Q: What does r²SCAN give for half-Heusler HfCoBi in F-43m?
A: The heat capacity at constant volume (50 K) is 24.3 J/(mol K), the heat capacity at constant volume (100 K) is 50.7 J/(mol K), the heat capacity at constant volume (200 K) is 67.2 J/(mol K), the heat capacity at constant volume (298 K) is 71.1 J/(mol K), the heat capacity at constant volume (600 K) is 73.8 J/(mol K) and the heat capacity at constant volume (1000 K) is 74.4 J/(mol K).

Task: estimate the r²SCAN result for Rb2TcF6 in P-3m1.
Answer: heat capacity at constant volume (50 K) 68.4 J/(mol K), heat capacity at constant volume (100 K) 121.5 J/(mol K), heat capacity at constant volume (200 K) 171.9 J/(mol K), heat capacity at constant volume (298 K) 194.4 J/(mol K), heat capacity at constant volume (600 K) 215.1 J/(mol K) and heat capacity at constant volume (1000 K) 221.4 J/(mol K)

Q: What does PET-MAD, harmonic, at constant volume, on a structure that the potential relaxed and DFT didn't give for RuNb2O6 in Pbcn?
A: The MLIP harmonic C_V(298 K) is 171.9 J/(mol K).

Q: What does r²SCAN give for SrMgSi2 in Pnma?
A: The heat capacity at constant volume (50 K) is 20.0 J/(mol K), the heat capacity at constant volume (100 K) is 52.4 J/(mol K), the heat capacity at constant volume (200 K) is 81.6 J/(mol K), the heat capacity at constant volume (298 K) is 90.8 J/(mol K), the heat capacity at constant volume (600 K) is 97.2 J/(mol K) and the heat capacity at constant volume (1000 K) is 98.8 J/(mol K).

Q: What does r2SCAN, harmonic, at constant volume give for K2Na2ZnP2 in R-3m?
A: The harmonic heat capacity at 298 K by r2SCAN is 165.2 J/(mol K).

Task: estimate the r²SCAN result for Hf4RhAl in I422.
Answer: convex hull distance ΔE_hull 63 meV per atom, atomization energy per atom 6.18 eV per atom, electronic density of states at the Fermi level N(E_F) 0.62 per eV per atom, Sommerfeld parameter γ from the bare DOS at E_F 8.76 mJ/(mol K²), ρ 11.97 g/cm³ and formation energy E_f calculated with spin–orbit coupling (SOC) -0.438 eV per atom

Q: What does r²SCAN give for Hf7B6CN2 in Cmmm?
A: The convex hull distance ΔE_hull is 47 meV per atom, the atomization energy per atom is 7.38 eV per atom, the electronic density of states at the Fermi level N(E_F) is 0.26 per eV per atom, the Sommerfeld parameter γ from the bare DOS at E_F is 9.8 mJ/(mol K²), the ρ is 12.32 g/cm³ and the formation energy E_f calculated with spin–orbit coupling (SOC) is -1.203 eV per atom.

Task: estimate the r²SCAN result for MnGa2S4 in P-42m.
Answer: heat capacity at constant volume (50 K) 38.5 J/(mol K), heat capacity at constant volume (100 K) 85.4 J/(mol K), heat capacity at constant volume (200 K) 137.9 J/(mol K), heat capacity at constant volume (298 K) 156.1 J/(mol K), heat capacity at constant volume (600 K) 169.4 J/(mol K) and heat capacity at constant volume (1000 K) 172.9 J/(mol K)

Q: What does PBEsol+DMFT at 600 K with a fixed double counting give for Mg2MoCr3C2 in P63/mmc (double counting: fixed, bands: pbesol, kelvin: 600)?
A: The percentage of magnetic-ion-derived states at the poorer edge of the DMFT gap E_g, reported as 0 if E_g is zero or set by a wide band is 0.00 % and the electronic heat capacity coefficient by DMFT is 48 mJ/(mol K²).

Q: What does r2SCAN+U+rVV10 give for Fr2VI6 in R-3m?
A: The convex hull distance ΔE_hull is 54 meV per atom, the electronic density of states at the Fermi level N(E_F) is 1.20 per eV per atom, the Sommerfeld parameter γ from the bare DOS at E_F is 25.38 mJ/(mol K²), the ρ is 5.59 g/cm³ and the formation energy E_f calculated with spin–orbit coupling (SOC) is -1.031 eV per atom.

Task: estimate the GGA-PBEsol result for PdAg in P-6m2.
Answer: minimum optical phonon frequency ω_min at the Γ point (imaginary modes negative) 80.95 cm-1, isotropically averaged linear thermal expansion coefficient (TEC) at 300 K 12.51 ×10⁻⁶ K⁻¹, linear thermal expansivity normal to the c-axis at 300 K 12.42 ×10⁻⁶ K⁻¹, c-axis coefficient of thermal expansion (CTE) at 300 K 12.69 ×10⁻⁶ K⁻¹, Grüneisen γ(300 K) 2.292 and heat capacity C_p at 300 K 49.94 J/(mol K)

Task: estimate the r²SCAN result for Hf2TiRh5 in Pbam.
Answer: convex hull distance ΔE_hull 0.0 meV per atom, atomization energy per atom 6.51 eV per atom, electronic density of states at the Fermi level N(E_F) 0.47 per eV per atom, Sommerfeld parameter γ from the bare DOS at E_F 8.80 mJ/(mol K²), ρ 12.33 g/cm³ and formation energy E_f calculated with spin–orbit coupling (SOC) -0.937 eV per atom

Task: estimate the PBEsol+DMFT result for YNiS3 in Pnma ((001) in-plane biaxial strain of -1%).
Answer: Sommerfeld constant 6.370 mJ/(mol K²)

Q: What does r²SCAN give for In2STe2 in Imm2?
A: The minimum optical phonon frequency ω_min at the Γ point (imaginary modes negative) is 47.72 cm-1, the isotropically averaged linear thermal expansion coefficient (TEC) at 300 K is 10.55 ×10⁻⁶ K⁻¹, the Grüneisen γ(300 K) is 0.497, the heat capacity C_p at 300 K is 119.90 J/(mol K) and the entropy (298.15 K) is 216.75 J/(mol K).

Q: What does PBEsol+DMFT give for the (11-20) CoPtNiAl surface in R3m (slab thickness = 5.4 Å)?
A: The Sommerfeld constant is 62.92 mJ/(mol K²).

Task: estimate the r²SCAN result for Ta3Mo3B4 in Amm2.
Answer: convex hull distance ΔE_hull 14 meV per atom, atomization energy per atom 7.22 eV per atom, electronic density of states at the Fermi level N(E_F) 0.34 per eV per atom, Sommerfeld parameter γ from the bare DOS at E_F 8.1 mJ/(mol K²), ρ 12.16 g/cm³ and formation energy E_f calculated with spin–orbit coupling (SOC) -0.669 eV per atom

Task: estimate the r2SCAN+rVV10 result for Tl2Au2P2Se6 in C2/m.
Answer: heat capacity at constant volume (50 K) 155 J/(mol K), heat capacity at constant volume (100 K) 212 J/(mol K), heat capacity at constant volume (200 K) 260 J/(mol K), heat capacity at constant volume (298 K) 278 J/(mol K), heat capacity at constant volume (600 K) 294 J/(mol K) and heat capacity at constant volume (1000 K) 298 J/(mol K)

Task: estimate the PBEsol+DMFT result for Y2Ru2GeSi in P4mm (4 GPa).
Answer: Sommerfeld constant 9.594 mJ/(mol K²)

Q: What does r2SCAN+U give for V2O3 in C2/c?
A: The heat capacity at constant volume (50 K) is 5.0 J/(mol K), the heat capacity at constant volume (100 K) is 26.5 J/(mol K), the heat capacity at constant volume (200 K) is 69.0 J/(mol K), the heat capacity at constant volume (298 K) is 92.5 J/(mol K), the heat capacity at constant volume (600 K) is 115.0 J/(mol K) and the heat capacity at constant volume (1000 K) is 121.0 J/(mol K).
In the lab, V2O3 (R-3c) shows a heat capacity of 103.2 J/(mol K) (298.15 K, evaluated compilation).

Task: estimate the PBEsol+DMFT result for MnCoP2 in P4/mmm (6 GPa).
Answer: Sommerfeld constant 11.604 mJ/(mol K²)

Q: What does r²SCAN give for SrMgSn in P4/nmm?
A: The convex hull distance ΔE_hull is 0.0 meV per atom, the atomization energy per atom is 2.92 eV per atom, the electronic density of states at the Fermi level N(E_F) is 0.04 per eV per atom, the Sommerfeld parameter γ from the bare DOS at E_F is 0.27 mJ/(mol K²), the ρ is 4.22 g/cm³ and the formation energy E_f calculated with spin–orbit coupling (SOC) is -0.667 eV per atom.

Task: estimate the r²SCAN result for Y2RuZn in Fm-3m.
Answer: convex hull distance ΔE_hull 29 meV per atom, atomization energy per atom 4.37 eV per atom, electronic density of states at the Fermi level N(E_F) 0.60 per eV per atom, Sommerfeld parameter γ from the bare DOS at E_F 5.64 mJ/(mol K²) and ρ 6.86 g/cm³

Task: estimate the r²SCAN result for Ag5AuSn in C2/c.
Answer: convex hull distance ΔE_hull 87 meV per atom, atomization energy per atom 2.96 eV per atom, electronic density of states at the Fermi level N(E_F) 0.29 per eV per atom, Sommerfeld parameter γ from the bare DOS at E_F 4.69 mJ/(mol K²), ρ 10.82 g/cm³ and formation energy E_f calculated with spin–orbit coupling (SOC) 0.051 eV per atom

Q: What does GGA-PBEsol give for B4P2AsSb in P-4m2?
A: The entropy (298.15 K) is 113.52 J/(mol K).

Q: What does r2SCAN, harmonic, at constant volume give for Ba2Sr4Y3W6N18 in Immm?
A: The harmonic heat capacity at 298 K by r2SCAN is 650 J/(mol K).

Task: estimate the r²SCAN result for Y5Al3C4 in P4/mbm.
Answer: S_vib(50 K) 14 J/(mol K), S_vib(100 K) 67 J/(mol K), S_vib(200 K) 180 J/(mol K), S_vib(298 K) 272 J/(mol K), S_vib(600 K) 461 J/(mol K) and S_vib(1000 K) 610 J/(mol K)

Task: estimate the r²SCAN result for Ba2Pt3AuIn4 in P-4m2.
Answer: convex hull distance ΔE_hull 23 meV per atom, atomization energy per atom 4.17 eV per atom, electronic density of states at the Fermi level N(E_F) 0.49 per eV per atom, Sommerfeld parameter γ from the bare DOS at E_F 11.6 mJ/(mol K²), ρ 10.05 g/cm³ and formation energy E_f calculated with spin–orbit coupling (SOC) -0.736 eV per atom

Task: estimate the r²SCAN result for La2MnNi3Ge4 in P-4m2.
Answer: convex hull distance ΔE_hull 21 meV per atom, atomization energy per atom 4.74 eV per atom, electronic density of states at the Fermi level N(E_F) 0.51 per eV per atom, Sommerfeld parameter γ from the bare DOS at E_F 11.9 mJ/(mol K²) and ρ 7.50 g/cm³

Q: What does r²SCAN give for CaAgIn2 in Cmcm?
A: The convex hull distance ΔE_hull is 5 meV per atom, the atomization energy per atom is 2.88 eV per atom, the electronic density of states at the Fermi level N(E_F) is 0.26 per eV per atom, the Sommerfeld parameter γ from the bare DOS at E_F is 2.48 mJ/(mol K²) and the ρ is 6.51 g/cm³.

Task: estimate the PBEsol+DMFT result for MgMoRh2 in P4/mmm.
Answer: Sommerfeld constant 7.052 mJ/(mol K²)

Q: What does r²SCAN give for NbAsTe in Immm?
A: The convex hull distance ΔE_hull is 82 meV per atom, the atomization energy per atom is 4.36 eV per atom, the electronic density of states at the Fermi level N(E_F) is 0.48 per eV per atom, the Sommerfeld parameter γ from the bare DOS at E_F is 3.39 mJ/(mol K²), the ρ is 7.65 g/cm³ and the formation energy E_f calculated with spin–orbit coupling (SOC) is -0.503 eV per atom.

Q: What does r²SCAN give for CaNi2GeN in Cmcm?
A: The convex hull distance ΔE_hull is 71 meV per atom, the atomization energy per atom is 4.55 eV per atom, the electronic density of states at the Fermi level N(E_F) is 0.47 per eV per atom, the Sommerfeld parameter γ from the bare DOS at E_F is 5.50 mJ/(mol K²) and the ρ is 5.97 g/cm³.